DFT results

TaGe9 (No. 63); r2SCAN meta-GGA; ΔE_f 0.11 eV per atom
MgAg2GeO4 (I-4); rMS-RPBEl; theoretical minimum direct band gap 0.692 eV
Fe4Hf3Sc (No. 166); r2SCAN meta-GGA; imaginary part of the dielectric constant due to interband transitions at 0.5 eV 1.3; imaginary part of the dielectric constant due to interband transitions at 0.75 eV 1.2; imaginary part of the dielectric constant due to interband transitions at 1 eV 7.6; imaginary part of the dielectric constant due to interband transitions at 1.25 eV 18; imaginary part of the dielectric constant due to interband transitions at 1.5 eV 21; imaginary part of the dielectric constant due to interband transitions at 2 eV 26
double perovskite CaBa2TeO6, vacancy on the calcium sublattice (VCa); HSE06 hybrid DFT; E_c − ε(+1/+2) 4.29 eV; ε(−2/+1) − E_v 1.01 eV; E_c − ε(−2/+1) 4.22 eV
LaPdPtZn (R3m); r2SCAN meta-GGA; ⟨V_Bader⟩(La) 21.6 Å^3; ⟨V_Bader⟩(Pd) 21.6 Å^3; ⟨V_Bader⟩(Pt) 24.8 Å^3; ⟨V_Bader⟩(Zn) 14.3 Å^3
ScAgBaSe3 (No. 11); r²SCAN+rVV10; lattice vibrational free energy at 50 K 23 meV atom⁻¹; lattice vibrational free energy at 100 K 17 meV atom⁻¹; lattice vibrational free energy at 200 K -8 meV atom⁻¹; lattice vibrational free energy at 298 K -44 meV atom⁻¹; lattice vibrational free energy at 600 K -200 meV atom⁻¹; lattice vibrational free energy at 1000 K -466 meV atom⁻¹
Sn3Pt2PdY3 (No. 189); r2SCAN meta-GGA; real relative permittivity (n² − k²) at 633 nm 3.3; ε″(633 nm) 25
Cd4Sb2Se (No. 139), in the unit cell of Cd4Sb2S; r²SCAN+D3(BJ)-ATM+SOC; density of states within about 0.2 eV of the Fermi energy 0.370 states/eV per atom
B4SbAsP2 (No. 6), under +3% shear between [010] and [001]; GFN1-xTB (tight binding); direction-averaged hole mass m_h (harmonic mean) 0.253 mₑ; energy relative to the unstrained structure 3.530 meV atom⁻¹; shearing stress 2.833 GPa
Pt2Ca3Ba2 (No. 12); r2SCAN meta-GGA; G 11.2 GPa; tensile modulus 28.4 GPa; negative ratio of transverse to axial strain 0.27; density ρ 5.45 g/cm3; B 16.4 GPa; universal anisotropy index A^U 2.5
TiCu2Cs2S4 (No. 132); r²SCAN+rVV10; size of the Cu NMR quadrupolar coupling C_Q 10.0 MHz; highest-frequency Cu NQR line 5.13 MHz; principal component of the electric field gradient at the titanium site 1.50 ×10²¹ V/m²; EFG asymmetry (Ti) 0.00; size of the Ti NMR quadrupolar coupling C_Q 8.95 MHz; highest-frequency Ti NQR line 1.92 MHz
CrCo2NaF8 (No. 65); r²SCAN+U; E_hull 24 meV atom⁻¹; density ρ 4.00 g/cm3
beta-Gd2B4O9; an estimate of Ce³⁺'s light (r²SCAN+U ΔSCF and a learned potential's force constants); estimated Ce³⁺ Stokes shift 0.39 eV; estimated FWHM of each of the two Ce³⁺ emission bands at 300 K 256 meV
PuNaCsO3 (No. 11); r2SCAN meta-GGA; effective density of states in the valence band at 300 K 2.3e+20 per cm³; splitting between the top valence band and the next same-spin band 0.18 eV; energy distance to the opposite-spin VBM 1.96 eV
LiNH11B3 (No. 9); r²SCAN+rVV10; volume per atom 8.4 Å3/atom; vs observed: volume 9.41 Å³/atom (200 K, diffraction)
V2MgO4 (No. 1); r²SCAN+U shifted to the HSE06 gap; n (λ = 589 nm, E at 17° to c) 2.13; refractive index at 589 nm in a direction 59° from the a axis 2.16; principal refractive index at 589 nm (33° from b) 2.23